[r2SCAN shifted to the HSE06 gap] breathing pyrochlore CuInCr4Se8: α_direct at λ = 589 nm = 28 per μm, ideal solar cell efficiency for a 0.5 μm thick absorber with direct absorption only = 12.3 %
[r²SCAN] V13Fe3 [Amm2, no. 38]: Drude plasma frequency = 4.44 eV, root-mean-square Fermi velocity = 3.27 ×10⁵ m/s, ρ·λ = 9.40 ×10⁻¹⁶ Ω m², minimum plasma frequency = 4.07 eV, maximum plasma frequency = 4.99 eV, best-axis ρλ = 7.51 ×10⁻¹⁶ Ω m²
[HSE] 8H-ZnS [P6_3mc, no. 186], (10-10) biaxial strain, ε = -3.6%: calculated VBM–CBM gap = 3.4 eV; vs measured: unstrained ZnS (8H, P63mc): band gap = 3.83 eV
[r2SCAN+U] LiPuF4 [I41/a]: mean Bader basin volume V_Bader of Li = 3.1 Å³, mean Bader basin volume V_Bader of Pu = 17.3 Å³, mean Bader basin volume V_Bader of F = 14.7 Å³
[HISS+SOC] RhAl [P213]: mean atomic volume = 13 Å3/atom
[GGA-PBEsol] CaFe2Al3 [P4/mmm, no. 123], under +1.12% shear between [110] and [001] (remark: doubtful: it relaxed to a cell whose proportions differ from the given one's by over 8%): wavenumber of the lowest-lying optical phonon at the Brillouin zone centre (negative if imaginary) = 139.9 cm-1
[r2SCAN+U] NiAlO2 [P2_1/m, no. 11]: maximum local moment m_max = 0.96 μB, saturation magnetic polarisation Js = 0.00 T, energy of the lowest non-ferromagnetic order relative to the ferromagnetic state = -26 meV per magnetic atom
[r²SCAN] Nb2Ni2Sn [Cmmm]: elastic stiffness constant C44 = 61.9 GPa, elastic stiffness constant C55 = 62.2 GPa, elastic stiffness constant C66 = 92.6 GPa
[GGA-PBEsol] LaRh6Si4 [P-6m2, no. 187], As on the Si site (8-fold site), substitution level 1/12: ΔE_sub = 0.6 eV
[HSE] Rb4Pt2AsP [Amm2, no. 38]: calculated VBM–CBM gap = 0.0 eV
[HSE] HgIn2S4 [Fd-3m], neutral S vacancy, 28-atom cell: calculated largest Eg near the Fermi energy = 1.625 eV, calculated highest occupied to lowest unoccupied eigenvalue gap = 1.625 eV; vs measured: undoped HgIn2S4 (spinel, Fd-3m): band gap = 2.0 eV
[HSE] AgIn2Au [I4mm, no. 107]: calculated VBM–CBM gap = 0.0 eV
[r²SCAN] LaFeZnAl2 [P4/mmm]: ⟨μ_spin(Fe)⟩ including induced moments = 1.45 μB
[r²SCAN] RbAcPd6O8 [Pm-3]: lightness in the CIE L*a*b* color space = 65, redness (a*) = -1, b* = -5, chroma C* = 5
[r2SCAN+U and HSE06] SrCoTeO5 [C2/c, no. 15]: high-frequency dielectric constant = 3.58, lattice contribution to the static dielectric constant = 7.79, refractive index = 1.89, birefringence Δn = 0.060, normal-incidence reflectance below the band gap = 0.095, optical polarizability = 12.0 Å³ per formula unit
[r2SCAN+rVV10 shifted to the HSE06 gap] C4H4N2O3 [P2_1/c, no. 14]: index of refraction along b at a wavelength of 589 nm = 1.53, refractive index n for 589 nm light polarised at 3° to the c axis = 1.69, refractive index (589 nm, nearly ⊥ bc plane) = 1.76
[r2SCAN+rVV10] Ba2InSbSe5 [Cmc21]: calculated Eg (direct) = 1.62 eV, bandgap calculated with spin–orbit coupling (SOC) = 1.09 eV; vs measured: band gap = 1.92 eV (powder)
[r²SCAN] (001)-oriented ScTaGe surface [P4/nmm, no. 129]: surface energy = 1.1 J/m²
[r2SCAN+U] NiAl2O4 [Imma]: Néel temperature = 7.9 K, mean-field critical temperature = 20 K, Curie-Weiss temperature θCW = -37 K, magnon bandwidth = 6.1 meV, maximum magnon propagation speed = 2.2 km/s
[GW (G₀W₀@r2SCAN)] WMoS4 [P-3m1]: calculated Eg (direct) = 1.97 eV, quasiparticle weight at the valence band maximum = 0.76, renormalisation factor Z at the conduction-band minimum = 0.74, bandgap calculated with spin–orbit coupling (SOC) = 1.43 eV, calculated direct band gap with SOC = 1.78 eV; vs measured: Mo0.5W0.5S2 (alloy, 2H, P63/mmc): smallest direct gap = 1.94 eV (80 K, reflectance spectroscopy); WMoS4 (alloy, P63/mmc): band gap = 1.4 eV (photoluminescence at ambient conditions)
[HSE06+SOC] BaSi7P10 [P1, no. 1], electrons in the conduction band: maximum power factor divided by relaxation time at 300 K with a Seebeck coefficient magnitude of at least 100 μV/K = 8.3 ×10¹⁰ W/(m K² s)
[r²SCAN] Sc7In3 [Immm, no. 71]: magnetic moment = 0.4 μB per atom
[GGA-PBEsol] Mg2TaN3 [C2/c, no. 15], Si on the N site (next to 3 Mg and 2 Ta), substitution level 1/24: total magnetic moment per cell = 0.996 μB, max. atomic spin moment ms = 0.100 μB
[PET-OMat-S (machine-learned potential)] BaTiP2 [P4/nmm, no. 129]: mean atomic volume = 26 Å3/atom
[r²SCAN] NaLi3Zn4F12 [Im-3, no. 204]: formation energy from the elements = -2.8 eV/atom
[r2SCAN+rVV10] NiSi2(111)/ML GaTe junction: work of adhesion W_adh for rigid separation = 0.295 J/m², height of the monolayer above the substrate surface = 3.29 Å, contact work function = 4.79 eV, vacuum level change (sheet-covered minus bare surface) = -0.343 eV
[r²SCAN] BaAgGaGe2 [I-4m2, no. 119]: ρ × λ (worst axis) = 36.5 ×10⁻¹⁶ Ω m²
[r²SCAN] ScPd14Ag [P4/mmm, no. 123], neutral Pd monovacancy (site 2 of 5), supercell size: 32 atoms: near-Fermi-level density of states (DOS, window half-width ≈ 0.4 eV) = 1.104 states/eV per atom
[r2SCAN+rVV10] SrHfBr6 [C2/m, no. 12]: mean atomic volume = 34 Å3/atom
[GGA-PBE] KEuSiS4 [P2_1, no. 4]: unit-cell edge length a = 6.625 Å, b = 6.705 Å, lattice constant c = 8.766 Å
[r²SCAN] K3SmGa3B12S12I [P6_322, no. 182], temperature: 300 K: cubic force at classical thermal amplitudes (% of harmonic) = 15, four-phonon percentage of the total scattering rate of heat-carrying phonons = 17, off-diagonal contribution to lattice thermal conductivity in percent = 54
[r2SCAN+rVV10] Cs2LiInBi2 [Ibam, no. 72]: mean Bader basin volume V_Bader of Cs = 42.7 Å³, mean Bader basin volume V_Bader of Li = 4.6 Å³, mean Bader basin volume V_Bader of In = 26.7 Å³, mean Bader basin volume V_Bader of Bi = 55.7 Å³